Simulation summary

Crystal	Space group	System	Method	Result	experiment
A15 niobium-three-tin	Pm-3n, cubic	+1.5% biaxial strain in (001), no Poisson relaxation	r2SCAN	avg. NN distance r_NN 2.722 Å; min. Sn–1NN distance 2.990 Å; longest Sn–neighbour distance in the first coordination sphere 3.001 Å	-
TiCu2Pt	Fm-3m, cubic	-	LDA	formation energy from the elements -0.34 eV per atom	-
ThIr2B2C	I4/mmm, tetragonal	-	r2SCAN	D_calc 13.89 g cm⁻³; E_compound − E_competing phases -64 meV per atom; cohesive energy per atom 7.44 eV per atom; density of states at the Fermi level 0.20 per eV per atom	-
CsVMoCl6	P3m1, trigonal	-	r²SCAN+U+rVV10	average volume per atom 29.9 A^3/atom	-
iodine(I) chloride	P4/mnc, tetragonal	spin polarisation off	r²SCAN+D4	formation energy from the elements -0.21 eV per atom	ICl (P21/c): formation enthalpy = -8.4 kcal/mol (298 K)
La4Mg2NiAl3	Immm, orthorhombic	-	r2SCAN	net magnetization 0.00 μ_B/atom	-
Ba2CaLaSb3	P3c1	-	r²SCAN+rVV10	E_compound − E_competing phases 29 meV per atom	-
Ce2CdSnO6	R3	-	MACE-MPA-0+D3(BJ) (machine-learned potential)	frequency of the lowest Γ-point optical mode (negative values denote imaginary frequencies) 64.77 1/cm	-
CrVO4-type thallic phosphate	-	-	PBEsol	calculated direct band gap 1.15 eV	-
MoAsF	R3m, rhombohedral	two-dimensional crystal, layer number N = 1	PBE+D3(BJ)	cleavage energy E_cl 0.44 J/m2	-
vacancy-ordered double perovskite rubidium hexachlorohafnate	Fm-3m, cubic	-	HSE06	calculated direct band gap 5.41 eV	-
elemental silicon-II	-	-	PBEsol	average volume per atom 15.0 A^3/atom	Si (Fd-3m): volume = 20.02 Å³/atom (diffraction)
Mg2Cd	Fm-3m, cubic	in the Mg2Sn lattice	PW91	average DOS within approximately ±0.2 eV of the Fermi level 0.501 states/eV per atom; average electron speed at the Fermi level 9.272 10⁵ m/s	-
Cu3MnO5	C2221, orthorhombic	transition: Curie	LDA force theorem	θ_CW (magnetic force theorem) 211 K; width of the magnon spectrum from force-theorem calculations 80 meV	-
InGaTe2	-	two-dimensional crystal, two stacked monolayers, same orientation, tellurium over hollow sites	PBE+D3(BJ)	interlayer binding energy E_b of the two sheets 0.310 J/m2	-
zirconium boride	P6/mmm, hexagonal	in the TaB2 lattice	r2SCAN	c-axis resistivity–mean free path product 25.17 10⁻¹⁶ Ω m²	-